Computed values

| crystal | symmetry | case | experiment | method | remark | result |
|---|---|---|---|---|---|---|
| cubic TiPdPtIn | No. 216 | - | - | PET-OMat-S (machine-learned potential) | - | lowest optical-branch frequency at the BZ center (negative for an imaginary mode) 59.14 1/cm |
| BaIrAl9 | P63/mmc | - | - | r2SCAN | - | avg. Im ε_inter for λ from 800 to 2500 nm 46 |
| h-YInO3 | - | - | volume 13.86 Å³/atom (diffraction) | B3LYP | - | volume per atom 14.3 Å^3/atom |
| tetragonal SrRh2SnAs | No. 129 | Sn-119 Mossbauer data | - | r2SCAN | - | Sn IS vs. CaSnO3 or SnO2 1.66 mm/s; Sn quadrupole splitting 1.06 mm/s; principal EFG component Vzz at the Sn site -12.7 ×10²¹ V/m²; η of the EFG at Sn 0.00 |
| monoclinic Sn(SO4)2 | No. 14 | - | - | r2SCAN shifted to the HSE06 gap | - | photon energy hν at the 1 per micron onset of direct absorption 5.46 eV; calculated absorption onset relative to the band gap 0.55 eV; photon energy hν at the 10 per micron onset of direct absorption 6.21 eV; direct absorption coefficient at 589 nm 0.00 per μm; maximum theoretical PV efficiency for a 0.5-micrometer-thick absorber (direct absorption only) 0.0 % |
| triclinic CaLa4Co2 | No. 2 | - | - | r2SCAN | - | volume per atom 32.9 Å^3/atom |
| orthorhombic Li4Pr3Ge4 | No. 71 | - | - | r2SCAN | - | phonon energy at which the cumulative resistivity at 77 K reaches 50% of its total 14 meV |
| tetragonal Au3In | No. 139 | - | - | r2SCAN | - | density of states at the Fermi level 0.29 per eV per atom |
| tetragonal Sr2Sc2O5 | No. 123 | conduction-band electrons | - | r2SCAN + spin-orbit coupling | - | Seebeck coefficient S at room temperature and doping concentration 1e+18 cm⁻³ -461 μV/K; Seebeck coefficient S at room temperature and doping concentration 1e+19 cm⁻³ -267 μV/K; Seebeck coefficient S at room temperature and doping concentration 1e+20 cm⁻³ -101 μV/K; Seebeck coefficient S at room temperature and doping concentration 1e+21 cm⁻³ -24 μV/K |
| rhombohedral LaBN2 | No. 167 | - | - | r2SCAN | - | number of electrons in occupied 2p states per N atom 4.0; normalized first moment of the occupied N 2p projected density of states about the VBM -2.41 eV |
| monoclinic SrSb2S4 | No. 9 | - | - | r2SCAN+rVV10 shifted to the HSE06 gap | - | calculated absorption onset relative to the band gap 0.16 eV; photon energy hν at the 10 per micron onset of direct absorption 2.69 eV; direct absorption coefficient at 589 nm 0.00 per μm; maximum theoretical PV efficiency for a 0.5-micrometer-thick absorber (direct absorption only) 12.7 % |
| orthorhombic PbY2Te4 | No. 62 | spin polarization neglected | - | r2SCAN+rVV10 | - | heat of formation -1.31 eV/atom |
| monoclinic Cs4SnO4 | No. 14 | - | - | r2SCAN+rVV10 shifted to the HSE06 gap | - | photon energy hν at the 1 per micron onset of direct absorption 4.43 eV; calculated absorption onset relative to the band gap 0.31 eV; photon energy hν at the 10 per micron onset of direct absorption 5.09 eV; direct absorption coefficient at 589 nm 0.00 per μm; maximum theoretical PV efficiency for a 0.5-micrometer-thick absorber (direct absorption only) 0.0 % |
| L12 PtNi3 | - | -2% (110) biaxial strain | - | MEAM (force field) | without LO-TO splitting | top zone-centre optical mode 294 1/cm |
| tetragonal LaRhP | No. 109 | - | - | PBEsol | - | electronic DOS in a window of about ±0.2 eV centered on the Fermi energy 0.556 states/eV per atom |
| monoclinic KC6HO4Cl2·2H2O | No. 14 | - | - | r2SCAN+rVV10 | - | K0 23 GPa |